When Ca₃NF₃ (space group Pm3̄m, #221) is calculated with DFT (r2SCAN), the high-frequency dielectric constant is 3.14, the ε_ion is 7.51, the refractive index n is 1.77, the birefringence is 0.000, the reflectance R (hν < E_g) is 0.077 and the electronic polarizability is 10.9 Å³ per formula unit.
When Ca₃AlGeTe₂ (space group R3m, #160) is calculated with r2SCAN+rVV10, the B_0 is 47 GPa.
When ScPd2ZnAl2 (space group P-3m1) is calculated with DFT (r2SCAN), the avg. Bader charge (Sc) is 1.59 e, the avg. Bader charge (Pd) is -2.20 e, the avg. Bader charge (Zn) is -0.07 e and the avg. Bader charge (Al) is 1.44 e.
When Ta₁₆Ni₃Si₄ (space group P422, #89) is calculated with DFT (r2SCAN), the formation energy from the elements is -0.33 eV/atom.
When C₁₁H₁₂ClFN₂O₂ (space group P1̄, #2) is calculated with r2SCAN+rVV10, the electric field gradient V_zz at Cl is 36.1 ×10²¹ V/m², the EFG asymmetry parameter η at the Cl site is 0.10, the Cl NQCC (absolute value) is 71.3 MHz, the highest-frequency Cl NQR line is 35.7 MHz, the electric field gradient V_zz at F is 27.2 ×10²¹ V/m² and the EFG asymmetry parameter η at the F site is 0.19.
We ran DFT (r2SCAN) on Pt₃Cu₂Zn (space group P3̄m1, #164) and found that its lightness (L*) is 83, its CIE 1976 a* coordinate is -2, its b* coordinate in CIELAB colour space is 6 and its chroma C* is 6.
When Th3Ni3Sb4 (space group I-43d) is calculated with r2SCAN+rVV10, the magnetic moment per atom is 0.00 μB/atom.
When ScInF6 (space group R-3) is calculated with DFT (r2SCAN), the lattice vibrational free energy at 50 K is 50 meV/atom, the lattice vibrational free energy at 100 K is 48 meV/atom, the lattice vibrational free energy at 200 K is 34 meV/atom, the lattice vibrational free energy at 298 K is 12 meV/atom, the lattice vibrational free energy at 600 K is -95 meV/atom and the lattice vibrational free energy at 1000 K is -295 meV/atom.
When β-RbMnCl₃·2H₂O is calculated with r2SCAN+U, the d_NN(O–H) is 0.97 Å, the d_NN(Mn–O) is 2.16 Å, the d_NN(H–Cl) is 2.18 Å and the d_NN(Rb–Cl) is 3.27 Å.
When Lu₃NiRh₂ (space group P4/mmm, #123) is calculated with DFT (r2SCAN), the interband ε_2 at 3 eV is 7.4 and the interband ε_2 at 5 eV is 9.9.
When C₂₈H₂₀N₂ (space group P1̄, #2) is calculated with r2SCAN+rVV10, the formation energy from the elements is 0.05 eV/atom.
We ran DFT (r2SCAN) on Ba₂Cu₂ZrS₅ (space group C2/m, #12) and found that its stiffness coefficient c11 is 90.9 GPa, its stiffness coefficient c12 is 40.8 GPa, its stiffness coefficient c13 is 45.6 GPa, its stiffness coefficient c22 is 128 GPa, its stiffness coefficient c23 is 24.7 GPa and its stiffness coefficient c33 is 97.6 GPa.
We ran DFT (r2SCAN) on Mg6Pd2Ag (space group P-3m1) and found that its palladium 4d occupation number per atom is 9.7, its centroid of the occupied Pd 4d PDOS (E_F = 0) is -3.08 eV, its silver 4d occupation number per atom is 9.9 and its centroid of the occupied Ag 4d PDOS (E_F = 0) is -5.56 eV.
We ran hybrid DFT (HSE06) on Na₂Tl₃InBr₆ (space group C2/m, #12) and found that its theoretical band gap is 2.41 eV.
We ran r2SCAN+rVV10 on Tl₄In₃AlS₈ (space group P4/nbm, #125) and found that its volume per atom is 24.8 Å3/atom.
We ran hybrid DFT (HSE06) on C on O's site next to interstitial F in bixbyite In2O3 (space group Ia-3) (remark: C_O–F_i(+3) can rearrange into a lower defect; C_O–F_i(+3) may not be converged; C_O–F_i(+2) can rearrange into a lower defect) and found that its (+2/+3) triple donor level above the valence band is 2.25 eV and its (+2/+3) triple donor level below the conduction band is 0.35 eV.
Experiment gives MgTiO3 (R-3) a volume of 10.26 Å³/atom (diffraction). We ran MACE-MPA-0+D3(BJ) (machine-learned potential) on MgTiO3 (space group P4mm) and found that its volume per atom is 12.6 Å3/atom.
We ran r2SCAN+SOC on Co3RhAs4 (space group Pm) and found that its orbital moment μ_L of Rh for b-axis magnetisation is -0.006 μ_B.
When O-site N (NO) in Mg₅ZnO₆ (space group C2/m, #12) (Wyckoff site 4i, x = 0.25, y = 0, z = 0.75) is calculated with r2SCAN with HSE06 band edges, the full width at half maximum of the emission band at room temperature for electron capture at charge 0 is 0.71 eV.
We ran DFT (r2SCAN) on LiTaCoGa (space group F4̄3m, #216) and found that its energy separation between the two highest valence bands is 1.19 eV.
We ran DFT (r2SCAN) on YAgIn (space group Pnma) and found that its width of the photon-energy range with hyperbolic dispersion is 0.00 eV and its average interband contribution to Im(ε) in the 800–2500 nm range is 32.
We ran r2SCAN+SOC on platinum disulfide (PtS₂) (space group R3̄m, #166) (remark: The undoped crystal's own electrons and holes change the coefficient by 10 μV/K or more up to 10¹⁸ per cm³ at 900 K, and the second set's often at heavier doping and lower temperature too. Those values hang on the gap, and on giving electrons and holes the same relaxation time. r2SCAN usually makes a gap too narrow. HSE06 gives these bands a gap of 1.77 eV) and found that its σ_aa/τ at zero doping and T = 600 K is 0.00035 ×10¹⁸ per Ω m s, its σ_aa/τ at zero doping and T = 900 K is 0.030 ×10¹⁸ per Ω m s, its intrinsic σ/τ along c at 600 K is 0.00022 ×10¹⁸ per Ω m s and its intrinsic σ/τ along c at 900 K is 0.018 ×10¹⁸ per Ω m s.
We ran DFT (r2SCAN) on Ru-99 Mossbauer data on YbRu₄B₄ (space group I4₁/acd, #142) and found that its δ(Ru) relative to metallic Ru is -0.22 mm/s, its Ru Mössbauer quadrupole coupling constant e²qQ is -0.50 mm/s, its electric field gradient V_zz at Ru is -6.39 ×10²¹ V/m² and its EFG asymmetry parameter η at the Ru site is 0.50.
When Sc₂Pd₄GaAl (space group P3̄m1, #164) is calculated with DFT (r2SCAN), the reflectivity at 450 nm is 46 %, the reflectivity at 550 nm is 35 %, the reflectivity at 633 nm is 48 % and the reflectivity at 650 nm is 51 %.
When the (100) surface of BaNi2S4 (space group P21/m) (ending in S over S and 2 Ni, from the bulk band edges) is calculated with hybrid DFT (HSE06), the surface electron affinity (EA) is 4.16 eV.
We ran DFT (r2SCAN) on NbAuGa₂ (space group P4/mmm, #123) and found that its gallium 4p occupation number per atom is 2.1 and its centroid of the occupied Ga 4p PDOS (E_F = 0) is -4.31 eV.
When Pt₂AgZn (space group P4/mmm, #123) (at a pressure of 6 GPa) is calculated with vdW-DF2, the min. optical phonon freq. at Γ (imag. as negative) is 65.94 cm-1.
We ran hybrid DFT (HSE06) on InGaAs₂(100) (P4̄m2) [zincblende (110)] deposited on InP(110) (F4̄3m) (remark: not checked against measurements) and found that its valence band lineup (InGaAs₂ measured from InP) is 0.47 eV and its conduction band lineup (InGaAs₂ measured from InP) is -0.33 eV.
When D019 Co₃Pt is calculated with DFT (r2SCAN), the electric field gradient V_zz at Co is 1.30 ×10²¹ V/m², the EFG asymmetry parameter η at the Co site is 0.03, the Co NQCC (absolute value) is 13.2 MHz and the highest-frequency Co NQR line is 2.82 MHz.
We ran DFT (LDA) on zinc blende beryllium selenide (space group F4̄3m, #216) (biaxially strained by +0.5% in the (001) plane) and found that its strain energy is 0.377 meV/atom and its ⟨σ_∥⟩ (tension positive) is 0.730 GPa.
We ran hybrid DFT (HSE06) on Ga-site Be complexed with Ga-site Li (BeGa–LiGa) in gallium nitride (GaN) (remark: the host may rearrange around Be_Ga–Li_Ga(0)) and found that its binding energy of the complex (positive means attraction) for (Be_Ga–Li_Ga)[0] from Be_Ga[0] + Li_Ga[0] is 1.13 eV.
We ran r2SCAN+U on Ca₄Fe₉O₁₇ (space group P1, #1) and found that its formation energy from the elements is -2.13 eV/atom.